| Crystal | Space group | System | Functional | Result | experiment |
|---|---|---|---|---|---|
| RhFeTl2O6 | R3 | - | r2SCAN+U | Vzz at the Fe nucleus 1.13 ×10²¹ V/m²; (Vxx − Vyy)/Vzz at the Fe site 0.03; Vzz at the Rh nucleus -1.88 ×10²¹ V/m²; (Vxx − Vyy)/Vzz at the Rh site 0.05 | - |
| GaPd5Sc | P4/mmm | - | DFT (r2SCAN) | partial DOS of Sc 3d states at EF per eV and Sc atom 0.54; partial DOS of Pd 4d states at EF per eV and Pd atom 0.17; partial DOS of Ga 4s states at EF per eV and Ga atom 0.077; partial DOS of Ga 4p states at EF per eV and Ga atom 0.43 | - |
| Mn2VTe4 | C2/m | - | DFT (r2SCAN) | unsigned on-site spin magnetic moment (Mn, w/ SOC) 4.23 μB; unsigned on-site spin magnetic moment (V, w/ SOC) 2.43 μB; net spin magnetic moment including spin–orbit interaction 11.06 μB per formula unit | - |
| Ag2AsTeS4 | P1 | - | r2SCAN+rVV10 | elastic constant C11 32.6 GPa; elastic constant C12 27.2 GPa; elastic constant C13 26.3 GPa; elastic constant C22 37.5 GPa; elastic constant C23 19.4 GPa; elastic constant C33 58.6 GPa | - |
| CeSe2Br2 | C2/m | - | r2SCAN+rVV10 | number of electrons in occupied 5d states per Ce atom 2.1; number of electrons in occupied 4f states per Ce atom 1.0; Ce 4f-band center vs. VBM (occupied states) -0.98 eV; number of electrons in occupied 4p states per Se atom 4.1; Se 4p-band center vs. VBM (occupied states) -2.35 eV; number of electrons in occupied 4p states per Br atom 5.2 | - |
| ordered Ba0.5Ca0.5Mg5 | Pmmm | - | DFT (r2SCAN) | ρλ along the worst axis 19.9 ×10⁻¹⁶ Ω m² | - |
| AcNaPo2 (10-10) | R-3m | 8.3 Å film | optPBE-vdW | surface ionization potential 4.5 eV | - |
| CuPdZrMg | F-43m | - | DFT (r2SCAN) | ε1 at 633 nm -0.45; imaginary part of the dielectric function at 633 nm 12 | - |
| Cs2Gd6N2Te7 | C2/m | - | r2SCAN+rVV10 | number of electrons in occupied 5p states per Cs atom 6.0; Cs 5p-band center vs. VBM (occupied states) -8.73 eV; number of electrons in occupied 5d states per Gd atom 1.7; Gd 5d-band center vs. VBM (occupied states) -2.44 eV; number of electrons in occupied 4f states per Gd atom 7.1; Gd 4f-band center vs. VBM (occupied states) -4.63 eV | - |
| VScO4 | P2/c | - | DFT (r2SCAN) | shear modulus G 44.3 GPa; Young's modulus of elasticity 122 GPa; Poisson ratio 0.37; mass density 4.34 g/cm3; bulk modulus 142 GPa; universal anisotropy index A^U 13 | VScO4 (I41/amd): density 3600 kg/m³; VScO4 (zircon, I41/amd): bulk modulus 178 GPa (300 K, high-pressure powder XRD) |
| CuScP2 | P4/nmm | - | DFT (r2SCAN) | electronic density of states at the Fermi level N(EF) 0.19 per eV per atom | - |
| Li4OsH6 | R-3c | at 300 K | DFT (r2SCAN) | a-axis phonon thermal conductivity κph 3.7 W/m-K; lattice thermal conductivity along the b axis 3.7 W/m-K | - |
| MgLaPt4Al2 | R-3m | neutral Pt interstitial, 32-atom cell, from the pure elements | PET-OMAD-S (machine-learned potential) | defect formation energy 0.6 eV | - |
| Ga2SrGe | Pnma | - | DFT (r2SCAN) | perceptual lightness L* 81; a* (CIELAB colour) -1; colour coordinate b* 4; C* 4 | - |
| NiRaO3 | R-3m | - | DFT (r2SCAN) | mass density 8.25 g/cm3; decomposition energy (negative if stable) 105 meV atom⁻¹; cohesive energy Ec 4.72 eV atom⁻¹ | - |
| In3ScO6 | R3 | - | DFT (r2SCAN) | softest optical mode frequency at q = 0 (negative if unstable) 136.4 1/cm; orientationally averaged electronic relative permittivity εr,∞ 4.362; static refractive index n(0) averaged over directions 2.088; birefringence (ne − no) -0.061 | - |
| RbTmZnTe3 | Cmcm | - | r2SCAN+rVV10 | average electron effective mass 0.47 m_0 | - |
| Rb3HIBr | C2/m | - | r2SCAN+rVV10 | effective mass of holes in the b direction 0.79 m_0; c-axis hole mass mh,c 4.3 m_0 | - |
| Cmcm MgTi2O5(001) on Pm-3m SrTiO3(100) | - | - | r2SCAN+rVV10 | work of interfacial separation 1.19 J m⁻²; shortest film–substrate distance 1.95 Å; interface dipole potential step ΔV -1.39 eV | - |
| TiC5H5Cl3 | P2_1/m | - | r2SCAN+rVV10 | E_f -0.6 eV atom⁻¹ | formation enthalpy -0.4515 eV/atom (quoted from the NIST WebBook) |
| β-TeO2 | Pbca | -3% biaxial strain in the (001) plane | HSE06+D3 | cell length a 5.303 Å; b lattice parameter 5.422 Å; lattice constant c 12.66 Å; mass density 5.823 g/cm3; ⟨dNN⟩ 1.896 Å; shortest bond length from Te to its first coordination sphere 1.893 Å | TeO2 (Pbca): a = 5.464, b = 5.607, c = 12.035 Å (diffraction, on the paper's own axes); unstrained TeO2 (orthorhombic, Pbca): density 5.9 g/cm³ (298 K) |
| SnMnSr2O6 | I4/m | +2.4% biaxial strain in the (001) plane | DD-r2SCANH | net magnetic moment μ 0.3 μB/atom | - |
| KBr3 (001) | P-1 | 14.0 Å film | DFT (PBEsol) | surface ionization potential 6.1 eV | - |
| Sn3NiSc | Cmmm | - | DFT (r2SCAN) | Ni–Sn nearest-neighbor distance 2.38 Å; Sc–Sn nearest-neighbor distance 3.27 Å | - |